Computed values

At the PBEsol level, MoCoNiCu in I-4m2 shows a direction-averaged ρλ of 9.477 10⁻¹⁶ Ω m², a basal-plane ρλ of 6.907 10⁻¹⁶ Ω m², a ρλ product along [001] of 37.04 10⁻¹⁶ Ω m², a ν (Hill average) of 0.338, a polycrystalline P-wave velocity of 6.124 km s⁻¹ and a vt (polycrystal) of 3.028 km s⁻¹.
At the PBEsol level, AgAl3 in P4/mmm, #123 shows an E_form of 0.0 eV/atom.
At the r2SCAN+rVV10 level, Br3F3Ti2 in Amm2, #38 shows a volume of 23 Å³/atom.
At the r2SCAN+rVV10 level, Li2PtF6 in P42/mnm shows a total magnetic moment per atom of 0.0 μB per atom.
According to r2SCAN+rVV10, arsenic triselenide in R-3m, #166 has a calculated density of 5.56 g/cc and a cohesive energy of the solid of 2.95 eV/atom. Experiment gives As2Se3 (amorphous, glass) a density of 4.69 g/cm³. Experiment gives As2Se3 (phase not stated) a cohesive energy of 2.93 eV per atom (heats of formation).
At the HSE06@PBE level, K2NaAu3Sb2 in R-3m shows a calculated bandgap energy of 1.3 eV.
According to PBE, RbS4SbSi in P21, #4 has a volume of 29 Å³/atom.
At the r2SCAN+rVV10 level, alpha-boron oxide (non-spin-polarized) shows a volume of 9 Å³/atom. In the lab, B2O3 (P3121) shows a volume of 9.05 Å³/atom (diffraction).